Simulation summary

Y<sub>3</sub>Si<sub>6</sub>N<sub>11</sub> (space group #100) | a learned potential, harmonic, on a structure that the potential relaxed and DFT didn't | ratio of the lowest phonon gap's upper edge to its lower (1 if there is no gap) by a learned potential: 1.05 | zero-point energy by a learned potential: 99.0 meV per atom | vibrational entropy at 298 K by a learned potential: 264 J/(mol K)
In<sub>2</sub>HfGeTe<sub>6</sub> (space group #147) | PET-MAD, harmonic, on a structure that the potential relaxed and DFT didn't | ratio of the lowest phonon gap's upper edge to its lower (1 if there is no gap) by a learned potential: 1.19 | zero-point energy by a learned potential: 20.4 meV per atom | vibrational entropy at 298 K by a learned potential: 452 J/(mol K)
CaMgAl4C4 (space group P2/m), element: Mg | a learned potential, harmonic, on a structure that the potential relaxed and DFT didn't | ratio of the lowest phonon gap's upper edge to its lower (1 if there is no gap) by a learned potential: 1 | zero-point energy by a learned potential: 78.5 meV per atom | vibrational entropy at 298 K by a learned potential: 143 J/(mol K) | mean frequency of Mg's vibrations by a learned potential: 213 cm⁻¹ | root-mean-square displacement of Mg along one axis at 298 K by a learned potential: 0.097 Å
AuInMoS4 (space group P2) | PET-MAD, harmonic, on a structure that the potential relaxed and DFT didn't | ratio of the lowest phonon gap's upper edge to its lower (1 if there is no gap) by a learned potential: 1.04 | zero-point energy by a learned potential: 40.2 meV per atom | vibrational entropy at 298 K by a learned potential: 219.1 J/(mol K)
Bi<sub>3</sub>GaSi<sub>6</sub>O<sub>18</sub> (space group #143) | a learned potential, harmonic, on a structure that the potential relaxed and DFT didn't | ratio of the lowest phonon gap's upper edge to its lower (1 if there is no gap) by a learned potential: 1.04 | zero-point energy by a learned potential: 87.9 meV per atom | vibrational entropy at 298 K by a learned potential: 515 J/(mol K)
MgZn<sub>3</sub>O<sub>4</sub> (space group #31) | a learned potential, harmonic, on a structure that the potential relaxed and DFT didn't | ratio of the lowest phonon gap's upper edge to its lower (1 if there is no gap) by a learned potential: 1.14 | zero-point energy by a learned potential: 65.6 meV per atom | vibrational entropy at 298 K by a learned potential: 154.4 J/(mol K)
Mg<sub>2</sub>NiP<sub>2</sub> (space group #71) | PET-MAD, harmonic, on a structure that the potential relaxed and DFT didn't | ratio of the lowest phonon gap's upper edge to its lower (1 if there is no gap) by a learned potential: 1.03 | zero-point energy by a learned potential: 44.8 meV per atom | vibrational entropy at 298 K by a learned potential: 122.0 J/(mol K)
TcNiSi<sub>2</sub> (space group #72) | PET-MAD, harmonic, on a structure that the potential relaxed and DFT didn't | ratio of the lowest phonon gap's upper edge to its lower (1 if there is no gap) by a learned potential: 1 | zero-point energy by a learned potential: 47.6 meV per atom | vibrational entropy at 298 K by a learned potential: 94.0 J/(mol K)
Ca2TiO4 (space group Pnma) | a learned potential, harmonic, on a structure that the potential relaxed and DFT didn't | ratio of the lowest phonon gap's upper edge to its lower (1 if there is no gap) by a learned potential: 1.34 | zero-point energy by a learned potential: 67.0 meV per atom | vibrational entropy at 298 K by a learned potential: 130.9 J/(mol K)
Y2Ni2S5 (space group Cmc21) | PET-OMat, harmonic, on a structure that the potential relaxed and DFT didn't | ratio of the lowest phonon gap's upper edge to its lower (1 if there is no gap) by a learned potential: 1 | zero-point energy by a learned potential: 35.8 meV per atom | vibrational entropy at 298 K by a learned potential: 271.8 J/(mol K)
CaMgF<sub>4</sub> (space group #14) | a learned potential, harmonic, on a structure that the potential relaxed and DFT didn't | ratio of the lowest phonon gap's upper edge to its lower (1 if there is no gap) by a learned potential: 1 | zero-point energy by a learned potential: 54.8 meV per atom | vibrational entropy at 298 K by a learned potential: 127.8 J/(mol K)
V<sub>2</sub>Mo<sub>2</sub>Fe<sub>2</sub>Si<sub>5</sub> (space group #72) | a learned potential, harmonic, on a structure that the potential relaxed and DFT didn't | ratio of the lowest phonon gap's upper edge to its lower (1 if there is no gap) by a learned potential: 1 | zero-point energy by a learned potential: 49.9 meV per atom | vibrational entropy at 298 K by a learned potential: 251 J/(mol K)
Zr<sub>2</sub>OSe<sub>3</sub> (space group #166), element: O | PET-MAD, harmonic, on a structure that the potential relaxed and DFT didn't | ratio of the lowest phonon gap's upper edge to its lower (1 if there is no gap) by a learned potential: 1.03 | zero-point energy by a learned potential: 35.7 meV per atom | vibrational entropy at 298 K by a learned potential: 193.2 J/(mol K) | mean frequency of O's vibrations by a learned potential: 393 cm⁻¹ | mean force constant of O by a learned potential: 158 N/m
ZrSnSiO6 (space group C2/m) | PET-MAD, harmonic, on a structure that the potential relaxed and DFT didn't | ratio of the lowest phonon gap's upper edge to its lower (1 if there is no gap) by a learned potential: 1.02 | zero-point energy by a learned potential: 81.4 meV per atom | vibrational entropy at 298 K by a learned potential: 141.3 J/(mol K)
Fe<sub>3</sub>CrV<sub>4</sub>O<sub>16</sub> (space group #10) | a learned potential, harmonic, on a structure that the potential relaxed and DFT didn't | ratio of the lowest phonon gap's upper edge to its lower (1 if there is no gap) by a learned potential: 1.18 | zero-point energy by a learned potential: 76.4 meV per atom | vibrational entropy at 298 K by a learned potential: 403 J/(mol K)
GeTaWS<sub>7</sub> (space group #10) | PET-MAD, harmonic, on a structure that the potential relaxed and DFT didn't | ratio of the lowest phonon gap's upper edge to its lower (1 if there is no gap) by a learned potential: 1 | zero-point energy by a learned potential: 45.6 meV per atom | vibrational entropy at 298 K by a learned potential: 263 J/(mol K)
Zn<sub>2</sub>Ge<sub>3</sub>O<sub>8</sub> (space group #212) | a learned potential, harmonic, on a structure that the potential relaxed and DFT didn't | ratio of the lowest phonon gap's upper edge to its lower (1 if there is no gap) by a learned potential: 1.03 | zero-point energy by a learned potential: 78.8 meV per atom | vibrational entropy at 298 K by a learned potential: 205 J/(mol K)
8H-SiC | a learned potential, harmonic, on a structure that the potential relaxed and DFT didn't | ratio of the lowest phonon gap's upper edge to its lower (1 if there is no gap) by a learned potential: 1.17 | zero-point energy by a learned potential: 113.2 meV per atom | vibrational entropy at 298 K by a learned potential: 16.0 J/(mol K) [measured: SiC (phase not stated): standard entropy 16.61 J/(mol K) (298.15 K)]
NaGaCr<sub>2</sub>O<sub>4</sub> (space group #160) | PET-OMat, harmonic, on a structure that the potential relaxed and DFT didn't | ratio of the lowest phonon gap's upper edge to its lower (1 if there is no gap) by a learned potential: 1 | zero-point energy by a learned potential: 64.2 meV per atom | vibrational entropy at 298 K by a learned potential: 155.2 J/(mol K)
TaNF<sub>2</sub> (space group #14) | PET-MAD, harmonic, on a structure that the potential relaxed and DFT didn't | ratio of the lowest phonon gap's upper edge to its lower (1 if there is no gap) by a learned potential: 1.08 | zero-point energy by a learned potential: 65.3 meV per atom | vibrational entropy at 298 K by a learned potential: 86.0 J/(mol K)
Y<sub>3</sub>Se<sub>4</sub> (space group #65) | a learned potential, harmonic, on a structure that the potential relaxed and DFT didn't | ratio of the lowest phonon gap's upper edge to its lower (1 if there is no gap) by a learned potential: 1 | zero-point energy by a learned potential: 27.2 meV per atom | vibrational entropy at 298 K by a learned potential: 252.0 J/(mol K)
Au (space group #165) | a learned potential, harmonic, on a structure that the potential relaxed and DFT didn't | ratio of the lowest phonon gap's upper edge to its lower (1 if there is no gap) by a learned potential: 1 | zero-point energy by a learned potential: 17.8 meV per atom | vibrational entropy at 298 K by a learned potential: 46.7 J/(mol K) [measured: Au (Fm-3m): standard entropy 47.4 J/(mol K) (298.15 K, evaluated compilation)]
CaAl<sub>2</sub>O<sub>4</sub> (space group #11), element: Ca | a learned potential, harmonic, on a structure that the potential relaxed and DFT didn't | ratio of the lowest phonon gap's upper edge to its lower (1 if there is no gap) by a learned potential: 1 | zero-point energy by a learned potential: 84.3 meV per atom | vibrational entropy at 298 K by a learned potential: 87.5 J/(mol K) | mean frequency of Ca's vibrations by a learned potential: 245 cm⁻¹ | root-mean-square displacement of Ca along one axis at 298 K by a learned potential: 0.068 Å [measured: CaAl2O4 (P21/c): standard entropy 114.22 J/(mol K) (298 K)]
CuGaAl<sub>2</sub>O<sub>5</sub> (space group #11) | PET-MAD, harmonic, on a structure that the potential relaxed and DFT didn't | ratio of the lowest phonon gap's upper edge to its lower (1 if there is no gap) by a learned potential: 1 | zero-point energy by a learned potential: 79.6 meV per atom | vibrational entropy at 298 K by a learned potential: 136.8 J/(mol K)